Simulation summary

Formula  Space group  Case  measured  Method  Remark  Result
Ta$_2$NbC$_3$  Immm  -  -  r²SCAN  -  small-sphere absorption in water over the 400–700 nm range 26 μm²/μm³; small-sphere absorption in water over the 700–1350 nm range 4.1 μm²/μm³
AgAu$_7$Ga$_2$Sn$_2$  I4/mmm  -  -  r²SCAN  -  interband ε$_2$ at 0.5 eV 115; interband ε$_2$ at 0.75 eV 71; interband ε$_2$ at 1 eV 66; interband ε$_2$ at 1.25 eV 45; interband ε$_2$ at 1.5 eV 30; interband ε$_2$ at 2 eV 16
K$_2$Mn$_3$Te$_4$  Ibam  -  -  r2SCAN+rVV10  -  mean onsite force constant of the potassium atoms 18 N/m; mean onsite force constant of the manganese atoms 93 N/m; mean onsite force constant of the tellurium atoms 87 N/m
Sr$_2$PdAu$_4$Ga$_3$  P-4m2  -  -  r²SCAN  -  density of states at the Fermi energy including spin-orbit interaction 0.39 per eV per atom
KMgIrCl$_6$  P312  -  -  HSE06+BSE  -  lowest dipole-allowed exciton energy 3.140 eV
SnNbS$_2$  P6$_3$/mmc  -  -  r²SCAN  -  reflectivity (450 nm) 43 %; reflectivity (550 nm) 37 %; reflectivity (633 nm) 43 %; reflectivity (650 nm) 46 %
MgCoSi$_3$  Cmmm  -  -  r²SCAN  -  volume 15.1 Å³/atom
ordered Sn$_{0.5}$Ge$_{0.5}$MoO$_4$  Imm2  -  -  HSE  not the ground state  magnetic moment 0.33 μ_B/atom
Cu$_5$GaO$_3$S  P2$_1$/c  -  -  r2SCAN+rVV10  -  density ρ 6.17 g cm⁻³; energy relative to competing phases 67 meV per atom; energy of cohesion 4.33 eV atom⁻¹
Li$_{10}$Mg$_4$O$_9$  P4$_2$/nmc  -  -  HSE  -  computed E$_g$ (direct) 5.60 eV; computed E$_g$ (with SOC) 5.60 eV
LaMgZn$_2$  P6$_3$/mmc  -  -  r²SCAN  -  Mg quadrupolar coupling constant C$_Q$ (absolute value) 6.54 MHz; highest-frequency Mg NQR line 1.96 MHz; EFG tensor eigenvalue V$_{zz}$ for Zn 0.01 ×10²¹ V/m²
osmium diboride (OsB$_2$)  P6$_3$/mmc  -  -  PBEsol with spin–orbit coupling  -  ħω_p,a 3.0 eV; plasma frequency ω$_p$ along c 4.3 eV
Ba$_2$MgB$_6$O$_{12}$  R-3  Mg vacancy, in the growth that favours it most  -  r2SCAN with HSE06 band edges  -  E$_{form}$ at the VBM (q = +2) 4.60 eV; E$_{form}$ at the VBM (q = +1) 5.22 eV; E$_{form}$ at the VBM (q = -1) 6.82 eV; E$_{form}$ at the VBM (q = -2) 9.17 eV
ordered Mg$_{0.2}$Cd$_{0.8}$Se  I-4  -  -  PET-OMAD-S+D3(BJ) (machine-learned potential)  -  bulk modulus B$_0$ 55 GPa
KCO3  R-3c  -  -  SevenNet-l3i5 (machine-learned potential)  -  lowest zone-center optical phonon frequency (negative if imaginary) 56.50 cm⁻¹
Ca$_6$Al$_2$NF  Fm-3m  -  -  r²SCAN  -  density ρ 2.31 g cm⁻³
Ca$_3$BCNBr$_2$  Pnma  -  -  r²SCAN  -  E$_{form}$ -1.41 eV atom⁻¹
UCoSn$_5$  P4/mmm  -  -  DFT-LDA  -  electronic density of states near the Fermi level (within about 0.2 eV) 1.540 states/eV per atom; electron spin polarization in an energy window around E$_F$ 46.14 %; largest local magnetic moment (spin contribution) 1.776 Bohr magnetons
La3Ga2Al  P4/mmm  -  -  r²SCAN  -  bulk modulus B$_0$ 55 GPa
β-gallium selenide  -  -  smallest direct gap 1.97 eV (powder, diffuse reflectance)  HSE  -  computed E$_g$ (direct) 1.71 eV
ZrVSi$_2$O$_7$  C2  -  -  HSE  -  computed E$_g$ 3.07 eV
PbSbO$_2$Br  I4mm  -  -  PET-OMAD-S (machine-learned potential)  -  direction-averaged lattice contribution to the thermal conductivity at 300 K 2.291 W/m·K; phonon thermal conductivity κ$_{ph}$ in the plane normal to c at 300 K 3.135 W/m·K; phonon thermal conductivity along the c-axis at 300 K 0.605 W/m·K; mean κ$_{lat}$ of the monoisotopic crystal at T = 300 K 2.297 W/m·K
β-Ga2O3  C2/m  Fe on Ga's site next to Si on Ga's site  -  r²SCAN  -  binding energy E$_b$ for (Fe$_{\mathrm{Ga}}$-Si$_{\mathrm{Ga}}$)$^{2+}$ formed from Fe$_{\mathrm{Ga}}^{+}$ + Si$_{\mathrm{Ga}}^{+}$ (energy cost of separating the pair) -0.30 eV; binding energy E$_b$ for (Fe$_{\mathrm{Ga}}$-Si$_{\mathrm{Ga}}$)$^{+}$ formed from Fe$_{\mathrm{Ga}}^{0}$ + Si$_{\mathrm{Ga}}^{+}$ (energy cost of separating the pair) 0.04 eV; binding energy E$_b$ for (Fe$_{\mathrm{Ga}}$-Si$_{\mathrm{Ga}}$)$^{0}$ formed from Fe$_{\mathrm{Ga}}^{-}$ + Si$_{\mathrm{Ga}}^{+}$ (energy cost of separating the pair) 0.43 eV
BaGe2As2  P42mc  -  -  r2SCAN+rVV10  -  Ba-projected ⟨ω$_{ph}$⟩ 73 cm⁻¹; Ge-projected ⟨ω$_{ph}$⟩ 181 cm⁻¹; As-projected ⟨ω$_{ph}$⟩ 150 cm⁻¹